DFT results

We ran r2SCAN+rVV10 on C$_{7}$H$_{12}$N$_{2}$O$_{2}$ (P$\bar{1}$, No. 2) and found that its distance to the next valence band is 0.10 eV.
When beta-tellurium dioxide (Pbca, No. 61) is calculated with HSE06+D3, the lattice constant a is 5.458 Å, the lattice constant b is 5.593 Å, the lattice constant c is 12.34 Å, the density is 5.629 g/cm³, the mean distance to the nearest neighbour is 1.893 Å and the shortest distance from O to its first shell of neighbours is 1.889 Å. Experimentally, it has a = 5.464, b = 5.607, c = 12.035 Å (diffraction, on the paper's own axes) and a density of 5.9 g/cm³ (orthorhombic, 298 K).
When MnP-type tungsten phosphide (Pnma, No. 62) (biaxial ε$_{∥}$ = +1%, (010) plane) is calculated with r2SCAN, the lowest optical phonon at the zone centre (negative if imaginary) is 118.6 cm⁻¹.
When Fddd SrN6(011) on F-43m InP(110) is calculated with r2SCAN+rVV10, the work of separation is 0.62 J/m², the shortest distance across is 2.35 Å and the interface dipole is -0.45 eV.